Calculated properties

formula & space group & theory & remark & result & experiment \\
\hline
PdTe$_2$ (palladium ditelluride) & Pa-3 & r²SCAN & - & ΔE$_{hull}$ 43 meV atom⁻¹; energy of cohesion 3.17 eV/atom; total DOS at the Fermi energy 0.42 per eV per atom; bare linear specific-heat coefficient γ$_b$ 2.97 mJ/(mol K²); D$_{calc}$ 8.11 g/cm3; formation energy E$_f$ calculated with spin–orbit coupling (SOC) -0.284 eV/atom & PdTe2 (CdI2 type, P-3m1): density = 8.29 g/cm³ (polycrystal); PdTe2 (P-3m1): formation enthalpy = -75.75 kJ/mol (298.15 K, solution calorimetry); PdTe2 (P-3m1): Sommerfeld coefficient = 6 mJ/(mol K²) (from 0.4 to 3 K, from the normal state's heat capacity, on a single crystal) \\
La$_6$Bi$_2$AsSe$_3$ & C2/m & r²SCAN+rVV10 & - & ΔE$_{hull}$ 33 meV atom⁻¹; energy of cohesion 5.34 eV/atom; total DOS at the Fermi energy 0.41 per eV per atom; bare linear specific-heat coefficient γ$_b$ 11.5 mJ/(mol K²); D$_{calc}$ 6.97 g/cm3; formation energy E$_f$ calculated with spin–orbit coupling (SOC) -1.864 eV/atom & - \\
Sc$_4$BiPSe$_2$ & P2/m & r²SCAN & - & ΔE$_{hull}$ 83 meV atom⁻¹; energy of cohesion 4.88 eV/atom; total DOS at the Fermi energy 0.47 per eV per atom; bare linear specific-heat coefficient γ$_b$ 8.88 mJ/(mol K²); D$_{calc}$ 5.53 g/cm3; formation energy E$_f$ calculated with spin–orbit coupling (SOC) -1.516 eV/atom & - \\
Cs2Li2ThTe4 & C2/m & r²SCAN+rVV10 & - & Cv (T = 50 K) 118.8 J/(mol K); Cv (T = 100 K) 168.3 J/(mol K); Cv (T = 200 K) 203.4 J/(mol K); Cv (T = 298 K) 214.2 J/(mol K); Cv (T = 600 K) 221.4 J/(mol K); Cv (T = 1000 K) 223.2 J/(mol K) & - \\
Rb$_4$CdBr$_6$ & R-3c & r²SCAN+rVV10 & - & Cv (T = 50 K) 176 J/(mol K); Cv (T = 100 K) 242 J/(mol K); Cv (T = 200 K) 265 J/(mol K); Cv (T = 298 K) 271 J/(mol K); Cv (T = 600 K) 274 J/(mol K); Cv (T = 1000 K) 274 J/(mol K) & - \\
Y$_2$Ni$_2$In & Immm & PBEsol+DMFT & - & Sommerfeld constant 10.425 mJ/(mol K²) & - \\
WRu3Ga2 & P4/mmm & r²SCAN & - & ΔE$_{hull}$ 39 meV atom⁻¹; energy of cohesion 5.69 eV/atom; total DOS at the Fermi energy 0.59 per eV per atom; bare linear specific-heat coefficient γ$_b$ 8.28 mJ/(mol K²); D$_{calc}$ 12.43 g/cm3; formation energy E$_f$ calculated with spin–orbit coupling (SOC) -0.258 eV/atom & - \\
Mo$_{0.56}$Ni$_{0.32}$Nb$_{0.12}$ metallic glass & - & r²SCAN & a learned potential made the glass & vibrational entropy at 300 K 3.93 k_B per atom; zero-point vibrational energy 32.1 meV atom⁻¹ & - \\
wurtzite-derived Mg2SbN3 & Cmc21 & r²SCAN & - & lowest q = 0 optical phonon frequency ν$_{opt}$ (minus sign if imaginary) 139.3 1/cm; isotropically averaged linear thermal expansion coefficient (TEC) at 300 K 4.899 ppm/K; average Grüneisen parameter at 300 K 0.848; C$_p$ at 300 K 107.82 J/(mol K); entropy at 298.15 K 94.38 J/(mol K) & - \\
V6W5Mn & Immm & r²SCAN & - & ΔE$_{hull}$ 37 meV atom⁻¹; energy of cohesion 5.99 eV/atom; total DOS at the Fermi energy 0.60 per eV per atom; bare linear specific-heat coefficient γ$_b$ 16.9 mJ/(mol K²); D$_{calc}$ 12.48 g/cm3; formation energy E$_f$ calculated with spin–orbit coupling (SOC) -0.060 eV/atom & - \\
Al$_5$P$_2$As$_3$ & I-4m2 & r²SCAN & - & lowest q = 0 optical phonon frequency ν$_{opt}$ (minus sign if imaginary) 82.22 1/cm; isotropically averaged linear thermal expansion coefficient (TEC) at 300 K 3.537 ppm/K; average Grüneisen parameter at 300 K 0.537; C$_p$ at 300 K 213.9 J/(mol K); entropy at 298.15 K 246.3 J/(mol K) & - \\
Ca$_2$LaMg$_9$ & R-3m & r²SCAN & - & ΔE$_{hull}$ 22 meV atom⁻¹; energy of cohesion 2.06 eV/atom; total DOS at the Fermi energy 0.65 per eV per atom; bare linear specific-heat coefficient γ$_b$ 18.2 mJ/(mol K²); D$_{calc}$ 2.22 g/cm3 & - \\
Ti$_4$Mo$_5$Al & P4/mmm & PBEsol+DMFT & - & Sommerfeld constant 34.56 mJ/(mol K²) & - \\
In2NiRh & P4/mmm & r²SCAN & - & ΔE$_{hull}$ 71 meV atom⁻¹; energy of cohesion 4.02 eV/atom; total DOS at the Fermi energy 0.50 per eV per atom; bare linear specific-heat coefficient γ$_b$ 4.68 mJ/(mol K²); D$_{calc}$ 10.27 g/cm3 & - \\
V7W2Mo2 & C2/m & r²SCAN & - & ΔE$_{hull}$ 6 meV atom⁻¹; energy of cohesion 5.53 eV/atom; total DOS at the Fermi energy 0.97 per eV per atom; bare linear specific-heat coefficient γ$_b$ 25.2 mJ/(mol K²); D$_{calc}$ 9.77 g/cm3; formation energy E$_f$ calculated with spin–orbit coupling (SOC) -0.078 eV/atom & - \\
Si (elemental silicon) & Ia-3 & GGA-PBEsol & - & lowest q = 0 optical phonon frequency ν$_{opt}$ (minus sign if imaginary) 148.6 1/cm; C$_p$ at 300 K 20.52 J/(mol K); entropy at 298.15 K 21.88 J/(mol K) & Si (Fd-3m): heat capacity = 19 J/(mol K) (293 K); Si (cubic, Fd-3m): standard entropy = 4.5 cal/(mol K) \\